With r2SCAN0, we obtain for strontianite (SrCO3) in Pnma an isotropic shear modulus of 34.4 GPa, an isotropic Young's modulus of 88.1 GPa, an isotropic Poisson's ratio of 0.282, an elastic constant C11 of 79.5 GPa, an elastic constant C12 of 35.6 GPa and an elastic constant C13 of 46.3 GPa. In experiments on it, the shear modulus is 32 GPa (strontianite (aragonite type), single crystal, 298 K, from single-crystal stiffnesses, Brillouin spectroscopy).

Calculations on rock-salt YbSe in Fm-3m with revPBE yield an isotropic shear modulus of 35.7 GPa, an isotropic Young's modulus of 84.5 GPa, an isotropic Poisson's ratio of 0.184, an elastic constant C11 of 114 GPa, an elastic constant C12 of 9.8 GPa and an elastic constant C13 of 9.8 GPa.

With HSEsol, we obtain for Ta in Im-3m an isotropic shear modulus of 73.4 GPa, an isotropic Young's modulus of 198 GPa, an isotropic Poisson's ratio of 0.347, an elastic constant C11 of 294 GPa, an elastic constant C12 of 175 GPa and an elastic constant C13 of 175 GPa. In experiments on Ta (Im-3m), the shear modulus is 69 GPa (0 K), the Young's modulus is 186 GPa (body-centered cubic, 298 K), the Poisson's ratio is 0.34 (polycrystal, 295 K), the C11 is 266 GPa (bcc) and the C12 is 157 GPa (cubic, single crystal, 298 K, adiabatic).

With AM05, we obtain for B2 TmCd an isotropic shear modulus of 30.8 GPa, an isotropic Young's modulus of 80.1 GPa, an isotropic Poisson's ratio of 0.300, an elastic constant C11 of 86.3 GPa, an elastic constant C12 of 57.2 GPa and an elastic constant C13 of 57.2 GPa.

Calculations on α-Zr in P63/mmc with r²SCAN yield an isotropic shear modulus of 41.1 GPa, an isotropic Young's modulus of 108 GPa, an isotropic Poisson's ratio of 0.311, an elastic constant C11 of 154 GPa, an elastic constant C12 of 63.4 GPa and an elastic constant C13 of 63.6 GPa. Experimentally, it has a shear modulus of 34.1 GPa (hcp), a Young's modulus of 94.5 GPa (hcp, average), a Poisson's ratio of 0.34 (polycrystal, 295 K), a C11 of 143.5 GPa (hexagonal, single crystal, 298 K), a C12 of 74 GPa (single crystal) and a C13 of 65.3 GPa (single crystal, ultrasonic).

With OFR2, we obtain for A15 Mo$_3$Si in Pm-3n an isotropic shear modulus of 139 GPa, an isotropic Young's modulus of 354 GPa, an isotropic Poisson's ratio of 0.279, an elastic constant C11 of 501 GPa, an elastic constant C12 of 151 GPa and an elastic constant C13 of 151 GPa. Measurements on it find a Young's modulus of 304.11 GPa and a C11 of 505 GPa (single crystal, nanoindentation).

With PBE0, we obtain for rock-salt YS in Fm-3m an isotropic shear modulus of 41.9 GPa, an isotropic Young's modulus of 111 GPa, an isotropic Poisson's ratio of 0.320, an elastic constant C11 of 240 GPa, an elastic constant C12 of 33.8 GPa and an elastic constant C13 of 33.8 GPa. In the lab, it shows a shear modulus of 48.88 GPa (single crystal, isotropic average of ultrasonic single-crystal elastic constants), a Young's modulus of 125.5 GPa (single crystal, isotropic average of ultrasonic single-crystal elastic constants), a Poisson's ratio of 0.284 (single crystal, isotropic average of ultrasonic single-crystal elastic constants), a C11 of 250 GPa and a C12 of 20 GPa.

With HSE06+D3, we obtain for hcp Ru in P63/mmc an isotropic shear modulus of 255 GPa, an isotropic Young's modulus of 631 GPa, an isotropic Poisson's ratio of 0.236, an elastic constant C11 of 731 GPa, an elastic constant C12 of 229 GPa and an elastic constant C13 of 211 GPa. In the lab, it shows a shear modulus of 172 GPa, a Young's modulus of 422 GPa (hcp), a Poisson's ratio of 0.25 (hcp, 298 K, annealed), a C11 of 562.6 GPa (hcp, single crystal, 298 K), a C12 of 187.8 GPa (hcp) and a C13 of 168 GPa.

With BEEF-vdW, we obtain for Mg3Al2Si3O12 in Ia-3d an isotropic shear modulus of 89.1 GPa, an isotropic Young's modulus of 225 GPa, an isotropic Poisson's ratio of 0.265, an elastic constant C11 of 277 GPa, an elastic constant C12 of 102 GPa and an elastic constant C13 of 102 GPa. Measurements on it find a shear modulus of 92 GPa (pyrope garnet), a Poisson's ratio of 0.27 (pyrope, 298 K), a C11 of 296 GPa (pyrope, single crystal, 298 K, adiabatic) and a C12 of 111.1 GPa (pyrope, garnet, single crystal, 298 K).

With GGA-PBEsol, we obtain for Ti3SiC2 in P63/mmc an isotropic shear modulus of 149 GPa, an isotropic Young's modulus of 358 GPa, an isotropic Poisson's ratio of 0.198, an elastic constant C11 of 387 GPa, an elastic constant C12 of 95.3 GPa and an elastic constant C13 of 110 GPa. In the lab, it shows a shear modulus of 144 GPa (polycrystal, 298 K, resonant ultrasound spectroscopy), a Young's modulus of 333 GPa (ceramic) and a Poisson's ratio of 0.192.

With HSE06+D3, we obtain for zinc-blende CdTe in F-43m an isotropic shear modulus of 14.2 GPa, an isotropic Young's modulus of 38.7 GPa, an isotropic Poisson's ratio of 0.360, an elastic constant C11 of 56.9 GPa, an elastic constant C12 of 40.6 GPa and an elastic constant C13 of 40.6 GPa. In the lab, CdTe (F-43m) shows a shear modulus of 13.9 GPa (polycrystal), a Young's modulus of 36.5 GPa (polycrystal, 298 K, hot-pressed Irtran), a Poisson's ratio of 0.41 (zincblende), a C11 of 53.5 GPa (300 K) and a C12 of 36.5 GPa (cubic, single crystal, 300 K, ultrasonic or resonance frequency).

Calculations on zinc-blende HgSe in F-43m with BLYP yield an isotropic shear modulus of 13.1 GPa, an isotropic Young's modulus of 34.8 GPa, an isotropic Poisson's ratio of 0.329, an elastic constant C11 of 43.5 GPa, an elastic constant C12 of 29.2 GPa and an elastic constant C13 of 29.2 GPa. As measured, it has a shear modulus of 14.8 GPa (isotropic average of measured elastic constants), a Poisson's ratio of 0.361 (isotropic average of measured elastic constants), a C11 of 61 GPa (300 K) and a C12 of 51 GPa (single crystal).

With HSE, we obtain for C49 ZrSi$_2$ (remark: perhaps far from converged in the k-mesh) an isotropic shear modulus of 106 GPa, an isotropic Young's modulus of 252 GPa, an isotropic Poisson's ratio of 0.192, an elastic constant C11 of 256 GPa, an elastic constant C12 of 81.5 GPa and an elastic constant C13 of 93.3 GPa. Experimentally, it has a Young's modulus of 234.8 GPa (ceramic, 293 K, hot pressed, grain size 20-30 um) and a Poisson's ratio of 0.22.

Calculations on TiP-type MoC with OFR2 yield an isotropic shear modulus of 134 GPa, an isotropic Young's modulus of 356 GPa, an isotropic Poisson's ratio of 0.328, an elastic constant C11 of 521 GPa, an elastic constant C12 of 167 GPa and an elastic constant C13 of 320 GPa. Experimentally, MoC (phase not stated) has a Poisson's ratio of 0.2038 (298 K, sample density 7.60 g/cm3, not fully dense).

Calculations on hexagonal ReB$_2$ in P6$_3$/mmc with PBE+D3 yield an isotropic shear modulus of 287 GPa, an isotropic Young's modulus of 678 GPa, an isotropic Poisson's ratio of 0.181, an elastic constant C11 of 668 GPa, an elastic constant C12 of 167 GPa and an elastic constant C13 of 128 GPa. Experimentally, it has a shear modulus of 273 GPa (hexagonal ReB2 type, 295 K, resonant ultrasound spectroscopy), a Young's modulus of 712 GPa (polycrystal, nanoindentation), a Poisson's ratio of 0.21 (hexagonal ReB2 type, 295 K, resonant ultrasound spectroscopy), a C11 of 674 GPa (hexagonal ReB2 type, 295 K, resonant ultrasound spectroscopy), a C12 of 192 GPa (hexagonal ReB2 type, 295 K, resonant ultrasound spectroscopy) and a C13 of 185 GPa (295 K, resonant ultrasound spectroscopy).

Calculations on halite (NaCl) with revPBE+D3 yield an isotropic shear modulus of 16.6 GPa, an isotropic Young's modulus of 41.2 GPa, an isotropic Poisson's ratio of 0.241, an elastic constant C11 of 62.4 GPa, an elastic constant C12 of 8.6 GPa and an elastic constant C13 of 8.6 GPa. Experimentally, it has a shear modulus of 14.76 GPa (rock salt, 300 K, Hill average from single-crystal constants, ultrasonic pulse), a Young's modulus of 40 GPa (polycrystal, hot forged), a Poisson's ratio of 0.25 (298 K), a C11 of 49.36 GPa and a C12 of 12.4 GPa (rock-salt, single crystal, 298 K).